Values from experiment

## BaAg2GeS4 (I-42m, Z = 2, diffraction)
Lab-measured results
cell volume: 373.8 Å³

## CeRhZn (Pnma, 24 atoms per cell, single crystal, single-crystal X-ray diffraction)
Lab-measured results
cell volume: 475.6 Å³

## BeTe (sphalerite, F-43m, 8 atoms per cell, 298 K)
Lab-measured results
cell volume: 178.1 Å³

## TlBa2CaCu2O7 (Tl1212, P4/mmm, Z = 1)
Lab-measured results
cell volume: 188.3 Å³

## C12H7Br2N (P21, 44 atoms per cell, 296 K, diffraction)
Lab-measured results
cell volume: 525.9 Å³

## Nb2AsC (P63/mmc, Z = 2, 293 K, powder XRD)
Lab-measured results
cell volume: 113.8 Å³

## ErZn (CsCl type, Pm-3m, Z = 1)
Lab-measured results
cell volume: 44.02 Å³

## Y2O2Bi (ThCr2Si2 type, I4/mmm, 10 atoms per cell, polycrystal, nominal O content x = 1.6, excess interstitial O, powder XRD Rietveld)
Lab-measured results
cell volume: 199 Å³

## SmCoO3 (orthorhombic perovskite, Pnma, 20 atoms per cell, 300 K, Pbnm setting, powder X-ray diffraction)
Lab-measured results
cell volume: 212.4 Å³

## Sc2Pt (Pnma, Z = 4, diffraction)
Lab-measured results
cell volume: 242.9 Å³

## Cr2P4O13 (P21/c, 76 atoms per cell, diffraction)
Lab-measured results
cell volume: 897.8 Å³

## H6C5S2O (P21/c, Z = 4, 100 K, diffraction)
Lab-measured results
cell volume: 638.7 Å³

## TiSe2 (1T high-temperature phase, P-3m1, Z = 1, single crystal, 300 K, synchrotron single-crystal XRD)
Lab-measured results
cell volume: 65.19 Å³

## C10H7O (P-1, 36 atoms per cell, 293 K, diffraction)
Lab-measured results
cell volume: 363.5 Å³

## KErO2 (α-NaFeO2 type, R-3m, hexagonal axes, Z = 3, X-ray powder diffraction)
Lab-measured results
cell volume: 189.3 Å³

## MgCdC2O6 (R-3, hexagonal axes, 30 atoms per cell, diffraction)
Lab-measured results
cell volume: 309.1 Å³